DFT results

Pr2CBr (P63/mmc)
functional: DFT (r2SCAN)
remark: 4f levels left out
computed band-gap energy: 0.00 eV

BaPd3F9 (C2221)
functional: DFT (r2SCAN)
principal component of the electric field gradient at the barium site: -11.5 ×10²¹ V/m²
ηQ(Ba): 0.29
Ba quadrupolar coupling magnitude: 65.9 MHz
frequency of the uppermost Ba NQR line: 33.4 MHz

K2BaO2 (P-3m1)
functional: r²SCAN+rVV10
energy above the hull (EAH): 40 meV atom⁻¹
cohesive energy of the solid: 3.77 eV per atom
D_calc: 3.96 g/cm3

PbAcPuO6 (P-31c)
functional: r²SCAN+U
Pu spin moment magnitude (with SOC): 1.14 μB

LiYVWO6 (P42/n)
functional: r²SCAN+U with independent particles and r²SCAN+U's gap, at long wavelengths
static birefringence Δn (IPA): 0.030
static refractive index in the independent-particle approximation: 2.48

La2Mn3Cu9P7 (P-6)
functional: DFT (r2SCAN)
compression modulus: 113 GPa

Cu3Au-type Ni3Sn
functional: PBEsol+DMFT
maximum dynamically screened moment of a d shell in the paramagnetic state: 0.087 μB
largest instantaneous d-electron local moment: 0.986 μB

Cd2Ni3Si (R-3m), on the lattice of Mg2Ni3Si
functional: hybrid DFT (HSE06)
remark: without LO-TO splitting
highest phonon wavenumber at q = 0 (without LO–TO splitting): 405 cm⁻¹

ZnSnSbAs (Cc), C on As's site
functional: DD-RSH-CAM
(0/−) defect level above the top of the valence band: 0.01 eV
(0/−) defect level below the bottom of the conduction band: 0.57 eV

PrNi (Cmcm)
functional: HSEsol
volume per atom: 21.4 A^3/atom
experimental value: volume 22.06 Å³/atom (diffraction)

ZrNb7 (01-12) (R-3m), same orientation, cut at a different position
functional: DFT (r2SCAN)
E_vac − EF: 4.46 eV

TlCu(SeO4)(OH) (P21/m)
functional: r²SCAN+rVV10
enthalpy of formation: -0.90 eV per atom

CaNbF7 (P21/m)
functional: DFT (r2SCAN)
RMS atomic displacement (Ca, a axis, 298 K): 0.112 Å
rms vibrational amplitude of Ca in the b direction at 298 K: 0.113 Å
Ca c-axis RMS displacement at 298 K: 0.099 Å
RMS atomic displacement (Nb, a axis, 298 K): 0.081 Å
rms vibrational amplitude of Nb in the b direction at 298 K: 0.092 Å
Nb c-axis RMS displacement at 298 K: 0.081 Å

Ra2CmSbO6 (Fm-3m)
functional: r²SCAN shifted to the HSE06 gap
zero-frequency electronic refractive index: 1.99
high-frequency relative permittivity: 3.96
589 nm refractive index: 2.03
Abbe number: 40
absorption threshold for vertical transitions at α = 1 μm⁻¹: 4.56 eV
computed absorption edge offset above Eg: 0.41 eV

In2SiTe6 (C2/c)
functional: r²SCAN+SOC
remark: The undoped crystal's own electrons and holes change the coefficient by 10 μV/K or more up to 10¹⁹ per cm³ at 900 K, and the second set's often at heavier doping and lower temperature too. Those values, of which some even have their sign reversed, hang on the gap, and on giving electrons and holes the same relaxation time. r2SCAN usually makes a gap too narrow. HSE06 gives these bands a gap of 1.22 eV
intrinsic carrier conc. (T = 600 K): 4.6e+16 cm⁻³
intrinsic carrier conc. (T = 900 K): 1.6e+18 cm⁻³

Zr3Ta2AlC2 (P3m1)
functional: HSE03+SOC
computed band-gap energy: 0.00 eV

nickel dioxide (NiO2), sheet, parallel bilayer, O-on-Ni stacking
functional: TASK
computed minimum vertical band gap: 1.847 eV

Pb2NpO5 (Immm)
functional: DFT (r2SCAN)
density of states effective mass for electrons: 12 m₀
CB effective density of states at 300 K: 1.1e+21 cm⁻³
gap to the next-higher conduction band in the same spin channel: 0.00 eV
hole density-of-states effective mass: 24 m₀
valence band effective density of states Nv at 300 K: 2.9e+21 cm⁻³
energy separation to the next valence band of the same spin: 0.08 eV

LaCu2Al10 (Fmmm)
functional: DFT (r2SCAN)
Al 3p electron count per atom (filled states): 2.1
EF-referenced center of mass of the occupied Al 3p partial DOS: -4.18 eV

NbFe6Al5 (Immm)
functional: DFT (r2SCAN)
mean Bader charge on niobium atoms: 0.82 e
mean Bader charge on iron atoms: -1.34 e
mean Bader charge on aluminum atoms: 1.44 e

lithium hexafluorostannate (Li2SnF6) (P-31m)
functional: TM
computed band-gap energy: 5.29 eV

PbZn4SSe4 (I-4m2)
functional: r²SCAN+rVV10
enthalpy of formation: -0.73 eV per atom

delafossite AgScO2 (R-3m), Mn on Sc's site
functional: hybrid DFT (HSE06)
(+/0) defect level above the top of the valence band: 1.18 eV
(+/0) defect level below the bottom of the conduction band: 2.34 eV
(0/−) defect level above the top of the valence band: 2.13 eV
(0/−) defect level below the bottom of the conduction band: 1.38 eV

Ba5GaSi2 (I4/mcm)
functional: DFT (r2SCAN)
density of electronic states at εF: 0.49 per eV per atom